Computed values

CaRh4Sn6 in #121
functional: r2SCAN
electronic density of states N(EF) with SO coupling: 0.26 per eV per atom

GdRh5 in P6/mmm
functional: r2SCAN
resistivity × MFP, worst axis: 8.60 ×10⁻¹⁶ Ω m²
degree of transport spin polarisation: 2 %

face-centered cubic Sr
functional: vdW-DF2
elastic tensor component C33: 15.3 GPa
elastic tensor component C44: 14.4 GPa
elastic tensor component C66: 14.4 GPa
observed: C44 = 9.9 GPa (from measured phonon spectra)

Sr2PaS4 in #55
functional: r²SCAN+rVV10
formation energy from the elements: -2.25 eV atom⁻¹

MnFeAlSi in #47
functional: r2SCAN
plasma energy ħω_p: 3.24 eV
rms Fermi velocity ⟨v_F²⟩^(1/2): 4.00 ×10⁵ m/s
ρλ: 19.6 ×10⁻¹⁶ Ω m²
min. plasma freq.: 2.95 eV
maximum Drude plasma frequency: 3.52 eV
electrical resistivity times electron mean free path (ρ·λ) for transport along the best axis: 15.9 ×10⁻¹⁶ Ω m²

BiSbOS2 in #129
functional: r²SCAN+rVV10 shifted to the HSE06 gap
refractive index in the long-wavelength limit: 4.98
high-frequency dielectric constant: 24.8
long-wavelength birefringence: 2.726
589 nm birefringence: 0.888
photon energy hν at the 1 per micron onset of direct absorption: 0.49 eV
calculated onset energy in excess of the band gap Eg: 0.00 eV

BiCuSe in #31
functional: r2SCAN
shear modulus G: 22 GPa
Young modulus: 61 GPa

Sr5Au6 in #65
functional: r2SCAN
strontium 4d density of states at the Fermi energy per eV per strontium atom: 0.46
gold 5d density of states at the Fermi energy per eV per gold atom: 0.034